Calculated properties

We ran HSE06 on LiBr₇ in P1̄, no. 2 and found that its calculated minimum vertical gap between the valence and conduction bands is 2.37 eV and its calculated energy gap including spin-orbit interaction is 2.34 eV.

We ran HSE06 on Eu₂YbWO₆ in C2/m, no. 12 and found that its calculated minimum vertical gap between the valence and conduction bands is 0.88 eV.

We ran HSE06 on SrLaAgTe3 in Pnma and found that its calculated minimum vertical gap between the valence and conduction bands is 1.61 eV.

We ran HSE06 on C₁₂H₁₄Cl₄CuF₂N₂ in P2₁/c, no. 14 and found that its calculated minimum vertical gap between the valence and conduction bands is 3.27 eV.

We ran HSE06 on Li6Te2S in I4/mmm and found that its calculated minimum vertical gap between the valence and conduction bands is 3.46 eV, its calculated energy gap including spin-orbit interaction is 2.98 eV and its calculated lowest direct energy gap with spin–orbit effects is 3.20 eV.

When CdTl₂SnPo₄ in I4̄2m, no. 121 is calculated with HSE06, the calculated minimum vertical gap between the valence and conduction bands is 0.45 eV, the calculated energy gap including spin-orbit interaction is 0.12 eV and the calculated lowest direct energy gap with spin–orbit effects is 0.14 eV.

When Cs₂KVOF₅ in I4mm, no. 107 is calculated with r2SCAN+U, the calculated minimum vertical gap between the valence and conduction bands is 2.33 eV.

We ran HSE06 on Bi₂OS₂ in C2/m, no. 12 and found that its calculated minimum vertical gap between the valence and conduction bands is 2.15 eV, its calculated energy gap including spin-orbit interaction is 1.59 eV and its calculated lowest direct energy gap with spin–orbit effects is 1.59 eV. Experimentally, Bi2OS2 (tetragonal layered, CeOBiS2 type, P4/nmm) has a band gap of 0.99 eV (powder, diffuse reflectance). Experimentally, Bi2OS2 (P4/nmm) has an optical gap of 0.99 eV (from a Tauc plot that assumes a direct transition, at an unstated temperature, by diffuse reflectance, on a powder).

We ran HSE06 on Ca₂PuO₆ in Pnnm, no. 58 and found that its calculated minimum vertical gap between the valence and conduction bands is 2.43 eV.

We ran HSE06 on Co₄Al₂O₉ in P3̄c1, no. 165 and found that its calculated minimum vertical gap between the valence and conduction bands is 3.90 eV.

We ran HSE06 on monoclinic NbO(PO₄) in P2₁/c, no. 14 and found that its calculated minimum vertical gap between the valence and conduction bands is 4.11 eV and its calculated energy gap including spin-orbit interaction is 4.11 eV.

We ran HSE06 on SrHfF₆ in P2₁/c, no. 14 and found that its calculated minimum vertical gap between the valence and conduction bands is 9.50 eV, its calculated energy gap including spin-orbit interaction is 9.48 eV and its calculated lowest direct energy gap with spin–orbit effects is 9.50 eV.

We ran LC-ωPBE on α-FeP4 in P21/c (on the r2SCAN structure) and found that its calculated minimum vertical gap between the valence and conduction bands is 6.73 eV. Experimentally, it has a band gap of 0.32 eV (monoclinic, 300 K, thermal gap, twice the resistivity activation energy, resistivity vs temperature).

When CuAl5O9 in P-3 is calculated with HSE06, the calculated minimum vertical gap between the valence and conduction bands is 2.91 eV.

When half-Heusler ThRhSb is calculated with HSE06, the calculated minimum vertical gap between the valence and conduction bands is 1.65 eV.

When Fe₂B₂O₅ in P1̄, no. 2 (lattice parameters and atomic positions from r2SCAN+U) is calculated with r2SCANh, the calculated minimum vertical gap between the valence and conduction bands is 2.48 eV. Experimentally, it has a band gap of 3.6 eV (absorption edge from diffuse reflectance).

When X2-Y2SiO5 in C2/c is calculated with r2SCAN0, the calculated minimum vertical gap between the valence and conduction bands is 7.59 eV. In experiments on it, the optical gap is 6.69 eV (8 K).

When C₁₄H₁₃BrN₂PdS in P1̄, no. 2 is calculated with HSE06, the calculated minimum vertical gap between the valence and conduction bands is 2.30 eV and the calculated energy gap including spin-orbit interaction is 2.29 eV.

When Ba₅As₂OS in Cmc2₁, no. 36 is calculated with r2SCAN+rVV10, the calculated minimum vertical gap between the valence and conduction bands is 0.80 eV.

When Rb₃ScPu₂Te₆ in C2/m, no. 12 is calculated with HSE06, the calculated minimum vertical gap between the valence and conduction bands is 1.92 eV.

We ran HSE06 on C16H20O3S in Cc and found that its calculated minimum vertical gap between the valence and conduction bands is 3.72 eV and its calculated energy gap including spin-orbit interaction is 3.72 eV.

When C17H16HgO2S2 in P21 is calculated with HSE06, the calculated minimum vertical gap between the valence and conduction bands is 2.97 eV, the calculated energy gap including spin-orbit interaction is 2.94 eV and the calculated lowest direct energy gap with spin–orbit effects is 2.96 eV.

When β-NaFeO2-type LiGaSe₂ (at the r²SCAN equilibrium geometry) is calculated with HSE06, the calculated minimum vertical gap between the valence and conduction bands is 3.21 eV. Experiment gives it a band gap of 3.66 eV (at 80 K, from the optical absorption edge, on a single crystal).

We ran HSE06 on Al₆WO₁₂ in R3̄, no. 148 and found that its calculated minimum vertical gap between the valence and conduction bands is 4.46 eV and its calculated energy gap including spin-orbit interaction is 4.13 eV.